monoclinic In5Sc4Zn2 [P2/m]
functional: r2SCAN
energy above hull: 37 meV/atom
cohesive energy: 3.28 eV/atom
states at Fermi level: 0.62 per eV per atom
unenhanced Sommerfeld coefficient: 15.9 mJ/(mol K²)
density: 6.26 g/cm³

orthorhombic RuSiTb [Pnma]
functional: r2SCAN
energy above hull: 17 meV/atom
states at Fermi level: 0.74 per eV per atom
unenhanced Sommerfeld coefficient: 5.22 mJ/(mol K²)
density: 8.92 g/cm³

Ag5Zn7 [C2/m]
functional: r2SCAN
energy above hull: 29 meV/atom
cohesive energy: 2.08 eV/atom
states at Fermi level: 0.27 per eV per atom
unenhanced Sommerfeld coefficient: 7.7 mJ/(mol K²)
density: 8.96 g/cm³

orthorhombic As3Sc4Se [Cmmm]
functional: r2SCAN
energy above hull: 1 meV/atom
cohesive energy: 5.10 eV/atom
states at Fermi level: 0.24 per eV per atom
unenhanced Sommerfeld coefficient: 4.48 mJ/(mol K²)
density: 4.91 g/cm³

orthorhombic Ir2Ti3V3 [Pmm2]
functional: r2SCAN
energy above hull: 61 meV/atom
cohesive energy: 5.87 eV/atom
states at Fermi level: 0.70 per eV per atom
unenhanced Sommerfeld coefficient: 13.20 mJ/(mol K²)
density: 9.76 g/cm³
formation energy with spin-orbit coupling: -0.586 eV/atom

RhInGe [P-62m]
functional: r2SCAN
energy above hull: 129 meV/atom
cohesive energy: 4.21 eV/atom
states at Fermi level: 0.39 per eV per atom
unenhanced Sommerfeld coefficient: 2.76 mJ/(mol K²)
density: 9.32 g/cm³

La(SeO3)2 [C2/c]
functional: r2SCAN
energy above hull: 101 meV/atom
cohesive energy: 4.52 eV/atom
states at Fermi level: 0.16 per eV per atom
unenhanced Sommerfeld coefficient: 3.33 mJ/(mol K²)
density: 4.70 g/cm³

hexagonal CCrTi [P-62m]
functional: r2SCAN
energy above hull: 300 meV/atom
cohesive energy: 5.62 eV/atom
states at Fermi level: 0.21 per eV per atom
unenhanced Sommerfeld coefficient: 1.50 mJ/(mol K²)
density: 6.09 g/cm³

monoclinic Nb6Ti2Zr [C2/m]
functional: r2SCAN
energy above hull: 55 meV/atom
cohesive energy: 5.91 eV/atom
states at Fermi level: 1.51 per eV per atom
unenhanced Sommerfeld coefficient: 32.04 mJ/(mol K²)
density: 7.49 g/cm³

CsRb2OsBr8 [P-1]
functional: r2SCAN+rVV10
energy above hull: 82 meV/atom
cohesive energy: 3.00 eV/atom
states at Fermi level: 0.49 per eV per atom
unenhanced Sommerfeld coefficient: 13.9 mJ/(mol K²)
density: 4.55 g/cm³
formation energy with spin-orbit coupling: -1.100 eV/atom

Hf3Co4Si4 [Immm]
functional: r2SCAN
energy above hull: 14 meV/atom
cohesive energy: 5.89 eV/atom
states at Fermi level: 0.44 per eV per atom
unenhanced Sommerfeld coefficient: 11.4 mJ/(mol K²)
density: 9.73 g/cm³
formation energy with spin-orbit coupling: -0.739 eV/atom

Ga4Al5 [Cmmm]
functional: r2SCAN
energy above hull: 74 meV/atom
cohesive energy: 3.18 eV/atom
states at Fermi level: 0.37 per eV per atom
unenhanced Sommerfeld coefficient: 7.83 mJ/(mol K²)
density: 4.51 g/cm³

Mg2Pd9Bi [P4/mmm]
functional: r2SCAN
energy above hull: 11 meV/atom
cohesive energy: 3.95 eV/atom
states at Fermi level: 0.81 per eV per atom
unenhanced Sommerfeld coefficient: 22.8 mJ/(mol K²)
density: 10.6 g/cm³
formation energy with spin-orbit coupling: -0.375 eV/atom

orthorhombic La2MgTe5Y [Cmc2_1]
functional: r2SCAN+rVV10
energy above hull: 38 meV/atom
cohesive energy: 4.61 eV/atom
states at Fermi level: 0.32 per eV per atom
unenhanced Sommerfeld coefficient: 6.75 mJ/(mol K²)
density: 6.02 g/cm³
formation energy with spin-orbit coupling: -1.590 eV/atom

PdPt2Te4 [C2/m]
functional: r2SCAN
energy above hull: 78 meV/atom
cohesive energy: 3.85 eV/atom
states at Fermi level: 0.36 per eV per atom
unenhanced Sommerfeld coefficient: 5.88 mJ/(mol K²)
density: 9.89 g/cm³
formation energy with spin-orbit coupling: -0.312 eV/atom

VW3Cr2B4 [Amm2]
functional: r2SCAN
energy above hull: 0.0 meV/atom
cohesive energy: 6.50 eV/atom
states at Fermi level: 0.44 per eV per atom
unenhanced Sommerfeld coefficient: 10.4 mJ/(mol K²)
density: 12.12 g/cm³
formation energy with spin-orbit coupling: -0.459 eV/atom

tetragonal CoIr2Pt [P4mm]
functional: r2SCAN
energy above hull: 86 meV/atom
cohesive energy: 6.15 eV/atom
states at Fermi level: 1.01 per eV per atom
unenhanced Sommerfeld coefficient: 9.52 mJ/(mol K²)
density: 19.26 g/cm³
formation energy with spin-orbit coupling: 0.016 eV/atom

orthorhombic AgAu6Cu5 [Immm]
functional: r2SCAN
energy above hull: 16 meV/atom
cohesive energy: 3.62 eV/atom
states at Fermi level: 0.29 per eV per atom
unenhanced Sommerfeld coefficient: 8.2 mJ/(mol K²)
density: 14.81 g/cm³
formation energy with spin-orbit coupling: -0.055 eV/atom

hexagonal AgAu2Ca3In3 [P-62m]
functional: r2SCAN
energy above hull: 4 meV/atom
cohesive energy: 3.23 eV/atom
states at Fermi level: 0.49 per eV per atom
unenhanced Sommerfeld coefficient: 10.44 mJ/(mol K²)
density: 7.47 g/cm³
formation energy with spin-orbit coupling: -0.667 eV/atom

Ba3Au2Sb2 [C2/m]
functional: r2SCAN+rVV10
energy above hull: 106 meV/atom
cohesive energy: 3.83 eV/atom
states at Fermi level: 0.52 per eV per atom
unenhanced Sommerfeld coefficient: 8.54 mJ/(mol K²)
density: 7.35 g/cm³
formation energy with spin-orbit coupling: -0.984 eV/atom

orthorhombic CuNiRhSc [Pmmm]
functional: r2SCAN
energy above hull: 56 meV/atom
cohesive energy: 4.99 eV/atom
states at Fermi level: 0.58 per eV per atom
unenhanced Sommerfeld coefficient: 5.44 mJ/(mol K²)
density: 8.28 g/cm³

tetragonal Ag2AuMg3Sc2 [P-4m2]
functional: r2SCAN
energy above hull: 42 meV/atom
cohesive energy: 3.14 eV/atom
states at Fermi level: 0.52 per eV per atom
unenhanced Sommerfeld coefficient: 9.84 mJ/(mol K²)
density: 6.16 g/cm³
formation energy with spin-orbit coupling: -0.353 eV/atom

tetragonal Pt2Si2Sm [P4/nmm]
functional: r2SCAN
remark: 4f levels left out
energy above hull: 0.0 meV/atom
states at Fermi level: 0.45 per eV per atom
unenhanced Sommerfeld coefficient: 5.25 mJ/(mol K²)
density: 11.33 g/cm³
formation energy with spin-orbit coupling: -1.165 eV/atom
expt.: Sommerfeld coefficient 350 mJ/(mol K²) (roughly, in the antiferromagnetic phase, below 1 K, from the specific heat, on a single crystal)

LuCuSb2 [P4/nmm]
functional: r2SCAN
energy above hull: 37 meV/atom
cohesive energy: 3.90 eV/atom
states at Fermi level: 0.28 per eV per atom
unenhanced Sommerfeld coefficient: 2.68 mJ/(mol K²)
density: 9.10 g/cm³
formation energy with spin-orbit coupling: -0.566 eV/atom